DFT results

r2SCAN + spin-orbit coupling run on Sr2GeO4 (space group P21/c), holes (remark: The holes are so heavy that they may hop rather than move in bands, which the calculation assumes) finished: Seebeck coefficient (1e+18 cm⁻³ doping, 900 K) = 840 μV/K, Seebeck coefficient (1e+19 cm⁻³ doping, 900 K) = 641 μV/K, Seebeck coefficient (1e+20 cm⁻³ doping, 900 K) = 443 μV/K, Seebeck coefficient (1e+21 cm⁻³ doping, 900 K) = 244 μV/K
r2SCAN run on La2Pt3Al5 (space group Cmc2_1, No. 36) finished: intraband plasma frequency = 2.90 eV, root mean square (RMS) electron velocity on the Fermi surface = 3.33 ×10⁵ m/s, interconnect figure of merit ρλ = 21.7 ×10⁻¹⁶ Ω m², minimum plasma frequency = 1.49 eV, largest principal value of ωp = 4.30 eV, ρλ product along the best axis = 10.8 ×10⁻¹⁶ Ω m²
Eliashberg theory (on r2SCAN's linear response, with PBEsol's spin-orbit correction) run on Ba7Pt5 (space group C2/m, No. 12) finished: γ (r2SCAN, with SOC correction if any) = 16.49 mJ/(mol K²), anisotropic Eliashberg Tc (r2SCAN, with any spin-orbit correction) = 0.0 K, electron-phonon coupling strength from r²SCAN with any correction for spin-orbit interaction = 0.27, Tc from the isotropic Eliashberg equations using r2SCAN with any SOC correction applied = 0.0 K, λ⟨ω²⟩ = 12.3 meV², logarithmic average phonon frequency ω_log in r2SCAN, including any spin-orbit correction = 4.9 meV
r2SCAN run on Ca2MoO5 (space group C2), at 6 GPa finished: lowest Γ-point phonon frequency excluding acoustic modes (imaginary reported as negative) = 160.6 cm^-1
r2SCAN run on Ni7PtSi8 (space group P-1, No. 2), 2p core orbital of nickel, reference: NiAl, in space group 221 finished: binding energy relative to the Fermi level = 853.55 eV, ΔBE = 0.75 eV, initial-state term of the binding energy shift ΔEB = 0.74 eV, final-state screening contribution to the chemical shift = 0.01 eV
r2SCAN run on MnMo2Al3 (space group Cmmm, No. 65) (remark: not the ground state) finished: volume per atom = 14.7 Å^3/atom
r2SCAN run on Ti2NbC3 (space group Pnma, No. 62) finished: rigidity modulus = 211 GPa, Young's modulus of elasticity = 506 GPa
r2SCAN+rVV10 shifted to the HSE06 gap run on Ba2Zr6BBr17 (space group I4/m, No. 87) finished: ordinary-ray index of refraction at a wavelength of 589 nm = 2.57, refractive index for 589 nm light polarised parallel to the c-axis = 2.66
PET-OMat-S (machine-learned potential) run on Sr2Mg2PdPtSi4 (space group C222) finished: lowest Γ-point phonon frequency excluding acoustic modes (imaginary reported as negative) = 78.79 cm^-1
r2SCAN+rVV10 run on (110) Ba6Bi3O surface (space group Cmc2_1, No. 36), terminated by Ba over Bi and Ba finished: specific surface energy = 0.56 J/m²
r2SCAN run on Na3Mg2Hf2O6N (space group C2/m, No. 12) finished: calculated smallest direct band-gap energy Eg,dir = 3.01 eV
PBEsol+DMFT run on Cr4BC (space group I422, No. 97) finished: largest paramagnetic-state d-shell local moment at long times = 0.221 μ_B, maximum equal-time d-shell moment = 1.902 μ_B, ratio of the quasiparticle effective mass to the band mass = 1.254
PBEsol run on Mg4Nb4FeRu3Ni4 (space group P-43m, No. 215) finished: volume per atom = 14.1 Å^3/atom
HSE06 run on La3Ga5SnO14 (space group P321, No. 150) finished: calculated VBM–CBM gap = 5.20 eV; vs experiment: band gap = 4.6 eV (UV-vis absorption edge)
r2SCAN+rVV10 run on Rb2Pu2SnSe6 (space group C2/m, No. 12) finished: μ_Pu = 4.80 μ_B, μ_Sn = 0.04 μ_B
SevenNet-0 (machine-learned potential) run on ordered AlSb0.6As0.4 (space group Cm, No. 8), +1.5% biaxial strain in the (001) plane (remark: without LO-TO splitting) finished: highest Γ-point phonon frequency = 307 cm^-1